DFT results

| compound | space group | case | method | result | experimental value |
|---|---|---|---|---|---|
| L21 YAu2In | - | - | r2SCAN | abs. cross section per particle volume (small sphere in water, 400–700 nm) 29 μm²/μm³; abs. cross section per particle volume (small sphere in water, 700–1350 nm) 2.8 μm²/μm³ | - |
| Ga4TeS3H4 | P1 | - | r²SCAN+D3(BJ) | computed energy gap 1.85 eV | - |
| C54 TiGe2 | Fddd | [001] axis strained uniaxially by -1.5% | r2SCAN | atomic volume 15.7 Å^3/atom | unstrained TiGe2 (Fddd): volume 15.97 Å³/atom (diffraction) |
| ZnAs2 | P41212 | - | r²SCAN+rVV10 | bulk modulus K 64 GPa | ZnAs2 (P21/c): bulk modulus 56 GPa |